[DFT-r2SCAN] orthorhombic barium monogermanide (Cmcm, #63): solar absorptance of a flat surface = 60 %, localised surface plasmon Q factor (−ε1/ε2) for 633 nm light = 0.00, optical reflectivity at a wavelength of 633 nm = 40 %, visible light transmission (VLT) at 10 nm film thickness = 33 %, absolute reflectance anisotropy between polarizations at 633 nm = 9 points, Ep,mid/Ep,max of the three principal plasma energies = 0.69
[PBE0@PBE] B1 rubidium bromide, biaxially strained by -1.5% in the (110) plane: theoretical energy gap = 6.09 eV [experimental value: unstrained RbBr (Fm-3m): band gap 7.7 eV (single crystal)]
[DFT-PBEsol] tetragonal AuPt (P4/mmm, #123) (remark: doubtful): electronic density of states near the Fermi level (within about 0.4 eV) = 0.818 states/eV per atom
[SevenNet-l3i5 (machine-learned potential)] hexagonal Mo₂CGe (P6̄m2, #187): mean atomic volume = 13.3 Å3/atom
[G0W0@r²SCAN (with r²SCAN's spin-orbit coupling added)] hexagonal lithium cadmium borate: theoretical min. direct gap (G0W0, incl. SOC) = 5.11 eV, theoretical Eg,dir − Eg (G0W0+SOC) = 0.36 eV
[CHGNet 0.3.0 (machine-learned potential)] MgZnO2 (P-4m2), -1% biaxial strain in the (100) plane: mean atomic volume = 12.2 Å3/atom
[DFT-PBE] cubic Pd₂TiMg (Fm3̄m, #225): theoretical energy gap = 0.00 eV
[DFT-PBE] Ca3NiGa2Ge3 (P-62m): mean atomic volume = 20.8 Å3/atom
[DFT-r2SCAN] SrCd3O4 (Pm-3m): enthalpy of formation = -1.66 eV atom⁻¹
[r²SCAN+rVV10] triclinic BiP₆F₃ (P1̄, #2): theoretical lowest direct bandgap = 0.46 eV
[r²SCAN+rVV10] NbO2(ClO2) (Pc): enthalpy of formation = -1.53 eV atom⁻¹
[DFT-PBE] hexagonal TaCsSe₃ (P6₃/mmc, #194): enthalpy of formation = -0.99 eV atom⁻¹
[DFT-r2SCAN] Fe6ZnGa (R-3m): net magnetic moment μ = 1.97 μB/atom
[DFT-PBEsol] tetragonal Cu₂SrP₂ (I4/mmm, #139): min. optical phonon freq. at Γ (imag. as negative) = -47.16 cm^-1
[r²SCAN+rVV10] trigonal Cd₃LaTlSe₅ (P3m1, #156): mean atomic volume = 29.7 Å3/atom
[DFT-PBEsol] Li2ZnGe (F-43m) (remark: without LO-TO splitting): highest phonon wavenumber at q = 0 (without LO–TO splitting) = 376 cm^-1
[DFT-r2SCAN] rhombohedral PtFe₃ (R3̄m, #166): mean atomic volume = 13.1 Å3/atom [experimental value: PtFe3 (Pm-3m): volume 14.49 Å³/atom (diffraction)]
[DFT-PBE] double perovskite Ca2FeWO6 (P21/c): theoretical density = 5.82 g/cm3, decomposition energy ΔEd (compound minus competing phases) = 50 meV/atom, E_coh = 5.96 eV atom⁻¹, N(EF) = 0.29 per eV per atom
[EAM (force field)] cubic AlMoWNi (F4̄3m, #216): Voigt–Reuss–Hill shear modulus = 42.97 GPa, Young's modulus (Voigt–Reuss–Hill average) = 117.3 GPa, c11 = 175.0 GPa, c12 = 128.8 GPa, c44 = 65.02 GPa, Voigt-Reuss-Hill Poisson ratio ν_VRH = 0.364
[HSEsol] BaCu2As2 (I4/mmm): enthalpy of formation = -0.64 eV atom⁻¹
[DFT (LDA)] B2 LuIr (Pm-3m) (remark: doubtful: the k-mesh, or the interpolation on it, may be too coarse): electronic density of states near the Fermi level (within about 0.2 eV) = 0.203 states/eV per atom, average band velocity magnitude at EF = 2.424 10⁵ m/s
[DFT-r2SCAN] monoclinic MoScLa₂O₆ (P2₁/c, #14): enthalpy of formation = -3.32 eV atom⁻¹
[DFT-PBEsol] tetragonal Cu₄RuCo (P4/mmm, #123): theoretical energy gap = 0.00 eV
[r²SCAN+rVV10] tetragonal OsOF₃ (P4₂/mnm, #136): theoretical density = 6.99 g/cm3, E_coh = 4.53 eV atom⁻¹
[DFT-r2SCAN] orthorhombic lanthanum oxyhydroxide (Pmn2₁, #31): maximum longitudinal piezoelectric stress coefficient = 0.46 C/m2, piezoelectric charge coefficient d33 along the direction of its maximum = 5.3 pC/N, maximum longitudinal piezoelectric voltage coefficient = 35.7 mV m/N, highest piezoelectric charge constant in shear = 13.5 pC/N, hydrostatic charge constant (dh) = 3.2 pC/N, max. k_t² = 0.9 %
[DFT-r2SCAN] tetragonal SnCaP₂ (I4̄2d, #122): largest principal effective mass of holes = 1.21 m₀, splitting between the top two valence bands at the VBM = 0.77 eV, minimum interband spacing to the next-higher band over near-edge electron states = 0.00 eV, smallest separation ΔE_min to the next band for near-edge hole states = 0.68 eV, average effective mass of the heavier carrier = 0.88 m₀
[DFT-HSE06] tetragonal Cs₂SbCl₆ (P4/mmm, #123): theoretical energy gap = 0.17 eV
[DD-r²SCANH] NH4NO2 (Imm2): theoretical energy gap = 8.02 eV
[WC] alpha-Ti (P63/mmc), +1.6% biaxial strain in the (0001) plane: theoretical energy gap = 0.00 eV [experimental value: unstrained Ti (P63/mmc): band gap 0 eV (a metal, no gap)]
[DFT-r2SCAN] hexagonal SnIrCa (P6̄2m, #189): enthalpy of formation = -0.60 eV atom⁻¹
[DFT-PBEsol] tetragonal AlGa₂N₃ (I4̄m2, #119), biaxially strained by -0.5% in the (001) plane: c33 = 283.3 GPa, c44 = 158.5 GPa, strain energy per atom = 0.580 meV/atom, average in-plane normal stress (+ tensile, − compressive) = -1.388 GPa, Voigt-Reuss-Hill Poisson ratio ν_VRH = 0.267, polycrystalline longitudinal elastic wave velocity vl = 8.107 km/s
[DFT-PBE] L12 scandium trialuminide (Pm3̄m, #221): c44 = 69.40 GPa, Voigt-Reuss-Hill Poisson ratio ν_VRH = 0.189, polycrystalline longitudinal elastic wave velocity vl = 7.665 km/s, transverse sound velocity vt of the polycrystalline aggregate = 4.745 km/s, Debye temperature (elastic) = 602.3 K [experimental value: Poisson's ratio 0.201]